{"formula": "Al0.031B0.969As", "sg": "F-43m, cubic", "case": "configurationally random alloy", "xc": "HSE06 hybrid DFT", "computed band gap with spin-orbit coupling [eV]": 1.74, "computed gap bowing [eV]": 1.20}
{"formula": "Ta3Si", "sg": "I-4, tetragonal", "measured": "Ta3Si (A15, Pm-3n): band gap 0 eV (a metal, no gap)", "xc": "r2SCAN meta-GGA", "computed band gap with spin-orbit coupling [eV]": 0.00}
{"formula": "IrS2", "sg": "P-1", "measured": "IrS2 (orthorhombic, Pnma): optical gap 0.9 eV (polycrystal, p-type)", "xc": "r²SCAN+rVV10", "computed band gap with spin-orbit coupling [eV]": 0.06}
{"formula": "La4SnSbSe2", "sg": "P2/m, monoclinic", "xc": "r²SCAN+rVV10", "computed band gap with spin-orbit coupling [eV]": 0.00}
{"formula": "half-Heusler UNiSn", "measured": "band gap 0.12 eV (activated electrical resistivity)", "xc": "r2SCAN meta-GGA", "computed band gap with spin-orbit coupling [eV]": 0.00}
{"formula": "Pd3CrTe8", "sg": "C2/m, monoclinic", "xc": "r²SCAN+rVV10", "computed band gap with spin-orbit coupling [eV]": 0.00}
{"formula": "Gd16Si8O37", "sg": "P1, triclinic", "xc": "HSE06 hybrid DFT", "computed band gap with spin-orbit coupling [eV]": 3.79}
{"formula": "MoSe0.222S1.778", "sg": "P63/mmc", "case": "random alloy", "xc": "HSE06 hybrid DFT", "computed band gap with spin-orbit coupling [eV]": 1.47, "least direct gap at the points calculated [eV]": 2.13, "computed gap bowing [eV]": 0.02}
{"formula": "CePt4In", "sg": "F-43m, cubic", "measured": "band gap 0 eV (cubic, a metal, no gap)", "xc": "r2SCAN meta-GGA", "computed band gap with spin-orbit coupling [eV]": 0.00}
{"formula": "Y4.5In1.5WO12", "sg": "R-3", "case": "random alloy", "xc": "HSE06 hybrid DFT", "computed band gap with spin-orbit coupling [eV]": 4.47}
{"formula": "Ba2Al6SnTe12", "sg": "C2, monoclinic", "xc": "HSE06 hybrid DFT", "computed band gap with spin-orbit coupling [eV]": 2.16}
{"formula": "Ag3TeS", "sg": "P-1", "xc": "HSE06 hybrid DFT", "computed band gap with spin-orbit coupling [eV]": 0.00}